{"compound": "stannic sulfide", "system": "isolated sheet, 180°-twisted bilayer, S-on-Sn stacking", "method": "MACE-MPA-0+D3(BJ) (machine-learned potential)", "interlayer binding energy Eb of the two sheets [J/m2]": 0.391}
{"compound": "YScIn₂N₄", "space_group": "I4̄m2", "method": "r2SCAN", "calculated lowest direct bandgap [eV]": 1.697}
{"compound": "Rb₂ScNpO₆", "space_group": "Fm3̄m", "method": "r2SCAN", "static dielectric constant": 23.5}
{"compound": "Ti₂AlB₂", "space_group": "Cmmm", "method": "r2SCAN", "crystal density [g cm⁻³]": 4.23, "energy of cohesion [eV atom⁻¹]": 5.88, "total DOS at the Fermi energy [per eV per atom]": 0.329}
{"compound": "antiperovskite K₃OI", "system": "at p = 4 GPa", "method": "r2SCAN", "hole conductivity effective mass (directional harmonic mean) [m₀]": 1.251}
{"compound": "zinc germanium dinitride", "space_group": "R3̄m", "system": "-3.6% equibiaxial strain in (0001)", "method": "WC", "calculated lowest direct bandgap [eV]": 1.241, "lab value": "ZnGeN2 (Pna21): band gap 3.4 eV (vapor-liquid-solid grown, photoluminescence)"}
{"compound": "yttrium nickel borocarbide", "space_group": "I4/mmm", "system": "-1% equibiaxial strain in (001)", "method": "r2SCAN", "DOS near EF (about ±0.2 eV) [states/eV per atom]": 0.486, "intraband plasma frequency ωp (isotropic average) [eV]": 4.785, "free-carrier plasma energy in the ab plane [eV]": 4.868, "Drude plasma energy ħω_p along the c axis [eV]": 4.615, "product of resistivity and electron mean free path, averaged over directions [10⁻¹⁶ Ω m²]": 9.724, "(ρλ)_ab [10⁻¹⁶ Ω m²]": 9.668, "lab value": "unstrained YNi2B2C (I4/mmm): plasma energy 4.25 eV (by reflectance and electron energy loss), plasma energy 4.25 eV (reflectance and EELS)"}
{"compound": "ScTiO₃", "space_group": "Cc", "method": "r2SCAN+U", "magnetization M [μB/atom]": 0.00}